In the lab, Ti (P63/mmc) shows a volume of 17.66 Å³/atom (diffraction). When omega-phase titanium is calculated with PBE, the volume is 17.1 Å³ per atom.
When Pd₂ZrSi₂ in I4/mmm, tetragonal is calculated with r²SCAN+rVV10, the volume is 15.7 Å³ per atom.
When LiMgZn₃P₃ in Cm, monoclinic is calculated with r²SCAN+rVV10, the volume is 17.4 Å³ per atom.
When RbLi₃S₂ in C2/m, monoclinic is calculated with r2SCAN, the volume is 20.7 Å³ per atom.
When aluminum orthovanadate (AlVO₄) in Cmm2, orthorhombic (NM calculation) is calculated with r²SCAN+rVV10, the volume is 9.3 Å³ per atom.
When NiCoF6 in R-3 is calculated with r²SCAN+U, the volume is 10.9 Å³ per atom.
In experiments on LuAuSi (P-6m2), the volume is 18.79 Å³/atom (diffraction). When LuAuSi in P-6m2, hexagonal is calculated with r2SCAN, the volume is 19.1 Å³ per atom.
When B2 CaCd is calculated with PET-OMAD-S (machine-learned potential), the volume is 26.7 Å³ per atom.
We ran r2SCAN on alpha-LiMgP and found that its volume is 18.0 Å³ per atom.
When CHN2Se2 in P21/m is calculated with r²SCAN+D4, the volume is 16.3 Å³ per atom.
In the lab, Os (P63/mmc) shows a volume of 13.98 Å³/atom (diffraction). When hcp osmium is calculated with PBE, the volume is 14.1 Å³ per atom.
When Mn2O3 (Ia-3) is measured, the volume is 10.48 Å³/atom (diffraction). When post-perovskite Mn2O3 in Cmcm is calculated with r2SCAN, the volume is 9.3 Å³ per atom.
When Mo₂MnSi in Fm-3m, cubic is calculated with MACE-MPA-0 (machine-learned potential) (remark: not the ground state), the volume is 13.4 Å³ per atom.
When Na2Te (Fm-3m) is measured, the volume is 32.60 Å³/atom (diffraction). We ran PBEsol on antifluorite disodium telluride and found that its volume is 31.6 Å³ per atom.
Measurements on ScIn3 (Pm-3m) find a volume of 22.18 Å³/atom (diffraction). We ran PBE on AuCu3-type ScIn₃ in Pm-3m, cubic and found that its volume is 23.4 Å³ per atom.
We ran r²SCAN+U on Cs4Co3O8 in P-4 and found that its volume is 20.0 Å³ per atom.
As measured, unstrained ZnO (P63mc) has a volume of 11.90 Å³/atom (293 K, diffraction). We ran PBEsol on zincite (zinc monoxide) (biaxially strained by +3.6% in the (0001) plane) and found that its volume is 12.1 Å³ per atom.
We ran r2SCAN on Ac3Pt5 in P-62m and found that its volume is 24.2 Å³ per atom.
We ran r²SCAN+rVV10 on NaRuIF₅ in P-1, triclinic and found that its volume is 16.4 Å³ per atom.
When KMgFeH₇ in Cmme, orthorhombic is calculated with PBE, the volume is 9.9 Å³ per atom.
We ran r²SCAN+rVV10 on Cs₂SrCaBi₂ in Pmc2₁, orthorhombic and found that its volume is 43.0 Å³ per atom.
When BaSrAs2 in P-62m is calculated with r²SCAN+rVV10, the volume is 33.1 Å³ per atom.
Measurements on Rb2S (Fm-3m) at ambient pressure find a volume of 37.31 Å³/atom (diffraction). When antifluorite dirubidium sulfide (at 2 GPa) is calculated with r2SCAN, the volume is 35.7 Å³ per atom.
We ran r2SCAN on ScPdAu₂ in I4/mmm, tetragonal and found that its volume is 17.0 Å³ per atom.